| compound | symmetry | case | method | result | experiment |
|---|---|---|---|---|---|
| N$_5$NbSr$_2$W | Cmc2$_1$, no. 36 | - | r2SCAN | single-crystal elastic constant C11 249 GPa; single-crystal elastic constant C12 73.9 GPa; single-crystal elastic constant C13 41.0 GPa; single-crystal elastic constant C22 117 GPa; single-crystal elastic constant C23 80.7 GPa; single-crystal elastic constant C33 111 GPa | - |
| Ce$_3$Rb$_4$S$_8$Sc | R$\bar{3}$m, no. 166 | - | r2SCAN+rVV10 | formation energy from the elements -2.1 eV per atom | - |
| Ca2Ge | Fm-3m | - | MACE-MPA-0 (machine-learned potential) | volume 30 Å³/atom | Ca2Ge (P63mc): volume = 31.39 Å³/atom (diffraction) |
| Au$_5$Zr$_3$ | P4/mmm, no. 123 | - | LDA | calculated energy band gap 0.0 eV | - |
| SrNbO$_3$(100)/AgScO$_2$(0001) | - | - | r2SCAN+rVV10 | shortest film–substrate distance 2.39 angstrom; interfacial dipole -0.43 eV | - |
| La$_3$NiS$_7$Si | P1, no. 1 | - | r2SCAN | compression modulus 66 GPa | - |
| CCa$_2$Mn$_2$Si$_2$ | C2/m, no. 12 | - | r2SCAN | density of states at the Fermi level 0.19 per eV per atom | - |
| Ca5As3F | I4/mcm | - | r2SCAN | max. polar LO freq. 365 cm-1 | - |
| Ag2Cr3NbS8 | C2 | - | r2SCAN | E above hull 12 meV atom⁻¹; cohesive energy 4.17 eV per atom; ρ 4.43 g/cc | - |
| half-Heusler CoSbTi | F$\bar{4}$3m, no. 216 | biaxially strained by +1.5% in the (001) plane | PET-MAD-S 1.6 (machine-learned potential) | volume 17 Å³/atom | - |
| CSc$_3$Se$_2$ | C2/m, no. 12 | - | r2SCAN | compression modulus 106 GPa | - |
| Al$_2$RhSc$_6$ | P$\bar{6}$2m, no. 189 | - | r2SCAN | λ at the reflectance dip 430 nm; R at the reflectance dip 39 % | - |